Computed values

crystal; space group; system; method; result; measured
thallium(III) phosphate (TlPO₄); #63; substitutional Cd on the Tl site (Cd_Tl), 1 in 6; DFT-r2SCAN; substitution energy 0.1 eV; -
bismuth triselenide (Bi₂Se₃); #167; -; DFT-PBEsol; volume 31 Å³ per atom; Bi2Se3 (R-3m): volume 28.38 Å³/atom (diffraction)
Ge4SiO4Te2Se4; I-4; -; DFT-r2SCAN; volume 29 Å³ per atom; -
Ni₄CaO₈; #166; substitutional P on the O site (P_O) (site 1 of 2), 1 in 16; DFT-r2SCAN; "net spin moment of the cell 3.006 μB; largest spin moment on one atom 1.634 μB"; -
K2MnS2; Ibam; -; r2SCAN+rVV10; isochoric specific heat at 298 K 0.595 J/(g K); -
AgHoTe₂; #113; -; DFT-HSE06; undoped carriers of each sign (900 K) 9e+15 per cm³; -
ordered Bi₂Te₁.₅Se₁.₅; #8; -; r2SCAN+rVV10; "highest phonon frequency 166 cm-1; highest longitudinal phonon frequency at gamma 165 cm-1; mean phonon frequency 91 cm-1; Debye temperature of the mean phonon frequency 175 K; widest phonon gap 0 cm-1; zero point energy 17.0 meV/atom"; -
fergusonite holmium niobate; -; at 600 K; DFT-r2SCAN; "lattice thermal conductivity 2.8 W/(m K); isotopically pure lattice thermal conductivity 2.8 W/(m K); lattice thermal conductivity in 100 nm grains 2.4 W/(m K); lattice thermal diffusivity 0.87 mm²/s; isochoric heat capacity 3.15 MJ/(m³ K); heat capacity weighted anharmonic linewidth percent of frequency 5.1"; -